DFT results

According to r2SCAN, orthorhombic FeCoNi₃ (space group Cmcm, orthorhombic) has a shortest Co–Co bond length of 2.44 angstrom, a shortest Ni–Ni bond length of 2.45 angstrom and a minimum iron–cobalt bond distance d_min of 2.47 angstrom.

At the r2SCAN level, orthorhombic Sr₂Ga₂O₅ (space group Pbca, orthorhombic) shows an average volume per atom of 14.3 Å³ per atom.

At the r2SCAN+rVV10 level, SiC₂N₄(110) with a Nb₃Sn(110) overlayer (remark: this method failed a lab check: work of separation) shows an ideal work of separation (W_sep) of 0.85 J/m².

At the HSE06 level, trigonal Mn₂GeI₆ (space group P3̄1m, trigonal) shows a computed minimum direct band gap of 3.55 eV and a computed band gap with SOC of 3.24 eV.

At the r2SCAN shifted to the HSE06 gap+SOC level, tetragonal RbPbI₂F (space group P4/mmm, tetragonal) shows a computed onset energy in excess of the band gap E_g of 0.07 eV, a photon energy hν at the 10 per micron onset of direct absorption of 2.34 eV, a coefficient of direct absorption for 589 nm light of 6.7 per μm and a η_max of an ideal 0.5 μm thick solar cell (direct transitions only) of 29.4 %.

According to r2SCAN+U, rhombohedral CaNiPd₃O₈ (space group R3̄m, rhombohedral) (absolute temperature 600 K) has a lattice thermal conductivity of 8.8 W/(m·K), an isotopically pure lattice thermal conductivity of 8.9 W/(m·K), a κ_L at 100 nm grain size of 6.1 W/(m·K), a phonon thermal diffusivity of 3.1 mm²/s, a ρc_v of 2.84 MJ/(m³ K) and a heat-capacity-weighted anharmonic phonon linewidth as a percentage of frequency of 2.1.

According to r2SCAN, tetragonal Ti₂MnFeRuCu (space group P4/nmm, tetragonal) has a mass per unit volume of 7.57 g/cm^3 and a DOS at the Fermi level of 0.381 per eV per atom.

According to r2SCAN, Ba2SbO5 (space group Pnma) has a magnetic moment of 0.12 μB/atom.

According to r2SCAN+rVV10, cubic AgRh₄Te₈ (space group F4̄3m, cubic) has a volume-specific absorption cross-section σ_abs/V of a small sphere in H₂O (400–700 nm) of 17 μm²/μm³ and a volume-specific absorption cross-section σ_abs/V of a small sphere in H₂O (700–1350 nm) of 7.8 μm²/μm³.

At the HSE06 level, rhombohedral C₆H₁₈Cr₂N₁₂ (space group R3̄, rhombohedral) (-0.8% strain applied along the [11̄00] axis) shows a maximum atom-resolved spin moment of 2.732 μB.

According to GAM, Hg2GeTe4 (space group I-4) (-3% biaxial strain in the (100) plane, other dimensions held) has a computed VBM–CBM gap of 0.16 eV. Experimentally, unstrained Hg2GeTe4 (I-4) has a band gap of 0.4 eV (polycrystal, Goldsmid-Sharp estimate from the measured Seebeck maximum).

At the r2SCAN level, monoclinic Pb₂ZrTiO₆ (space group Cm, monoclinic) shows a single-crystal elastic constant C11 of 146 GPa, a single-crystal elastic constant C12 of 55.4 GPa, a single-crystal elastic constant C13 of 99.0 GPa, a single-crystal elastic constant C22 of 228 GPa, a single-crystal elastic constant C23 of 95.9 GPa and a single-crystal elastic constant C33 of 216 GPa.

At the r2SCAN level, tetragonal ScMg₄Zn₅ (space group P4/mmm, tetragonal) shows a bulk modulus B of 61.0 GPa.

At the HSE06 level, NH4HCO3 (space group Pccn) shows a computed minimum direct band gap of 7.29 eV and a computed band gap with SOC of 7.29 eV.

According to r2SCAN, hexagonal Zr₅Sn₄ (space group P6₃/mcm, hexagonal) has a 1D u_rms(Zr) at 0 K of 0.037 angstrom and a 1D u_rms(Sn) at 0 K of 0.035 angstrom.

According to r2SCAN+rVV10, orthorhombic BaSeS₃ (space group Pnma, orthorhombic) has a rigidity modulus of 18.8 GPa, an E of 47.3 GPa, a Poisson's ratio σ of 0.25, a mass per unit volume of 3.94 g/cm^3, a bulk modulus B of 30.1 GPa and a universal anisotropy factor A_U of 0.75.